{"formula": "Ag", "sg": "Fm-3m", "xc": "DFT (PBEsol)", "cell volume per atom [Å³/atom]": 17, "measured": "volume 17.06 Å³/atom (diffraction)"}
{"formula": "Cd₂Ti₃O₈", "sg": "C2/m", "xc": "r2SCAN meta-GGA", "cell volume per atom [Å³/atom]": 12}
{"formula": "rock-salt ScS", "sg": "Fm3̄m", "xc": "r2SCAN meta-GGA", "cell volume per atom [Å³/atom]": 18, "measured": "volume 17.23 Å³/atom (diffraction)"}
{"formula": "ZrOS", "sg": "R3̄m", "xc": "r2SCAN meta-GGA", "cell volume per atom [Å³/atom]": 17, "measured": "ZrOS (P213): volume 15.40 Å³/atom (diffraction)"}
{"formula": "Ca3SiO", "sg": "Pnma", "xc": "r2SCAN meta-GGA", "cell volume per atom [Å³/atom]": 21, "measured": "volume 20.98 Å³/atom (diffraction)"}
{"formula": "CdTe", "sg": "P6₄22", "case": "ε_[0001] = -1%, uniaxial", "xc": "DFT (PBEsol)", "cell volume per atom [Å³/atom]": 30, "measured": "unstrained CdTe (F-43m): volume 34.01 Å³/atom (diffraction)"}
{"formula": "L10 TiGa", "sg": "P4/mmm", "xc": "r2SCAN meta-GGA", "cell volume per atom [Å³/atom]": 15}
{"formula": "rock-salt LiCl", "sg": "Fm-3m", "xc": "optB88-vdW", "cell volume per atom [Å³/atom]": 17, "measured": "volume 17.00 Å³/atom (diffraction)"}
{"formula": "ε-TiH₂", "sg": "I4/mmm", "case": "12 GPa", "xc": "r²SCAN+rVV10", "cell volume per atom [Å³/atom]": 7, "measured": "TiH2 (I4/mmm) at ambient pressure: volume 7.25 Å³/atom (diffraction)"}
{"formula": "Co₃F₇", "sg": "P1̄", "xc": "r²SCAN+U", "cell volume per atom [Å³/atom]": 13}
{"formula": "L21 Cu₂ZrIn", "xc": "DFT (PBE)", "cell volume per atom [Å³/atom]": 17, "measured": "volume 16.15 Å³/atom (diffraction)"}
{"formula": "CuAu-ordered InGaSb₂", "sg": "P4̄m2", "xc": "SevenNet-l3i5 (machine-learned potential)", "cell volume per atom [Å³/atom]": 33}
{"formula": "KNaGeF₆", "sg": "P312", "xc": "r2SCAN meta-GGA", "cell volume per atom [Å³/atom]": 16}
{"formula": "Li₂PdAu₂", "sg": "R3̄m", "xc": "r2SCAN meta-GGA", "cell volume per atom [Å³/atom]": 15}
{"formula": "rock-salt HfC", "xc": "PET-MAD-S 1.6 (machine-learned potential)", "cell volume per atom [Å³/atom]": 13}
{"formula": "YBCl", "sg": "Cmcm", "xc": "r²SCAN+rVV10", "cell volume per atom [Å³/atom]": 20}
{"formula": "WTa", "sg": "Cmmm", "xc": "EAM (force field)", "cell volume per atom [Å³/atom]": 17}
{"formula": "Mn4NF5", "sg": "C2", "xc": "r²SCAN+U", "cell volume per atom [Å³/atom]": 13}
{"formula": "SrCa3S4", "sg": "Pm-3m", "xc": "DFT (PBEsol)", "cell volume per atom [Å³/atom]": 24}
{"formula": "CsAgO₂", "sg": "Cmcm", "xc": "r2SCAN meta-GGA", "cell volume per atom [Å³/atom]": 24}
{"formula": "Sc₂AlN₃", "sg": "P3̄m1", "xc": "revTPSS", "cell volume per atom [Å³/atom]": 10}
{"formula": "Ba₃Fe₂O₇", "sg": "I4/mmm", "xc": "r²SCAN+U", "cell volume per atom [Å³/atom]": 14}
{"formula": "Ti₄V₃C₂N₅", "sg": "I4/mmm", "xc": "r2SCAN meta-GGA", "cell volume per atom [Å³/atom]": 9}
{"formula": "LiY₂Os", "sg": "Fm3̄m", "xc": "r²SCAN+rVV10", "cell volume per atom [Å³/atom]": 21}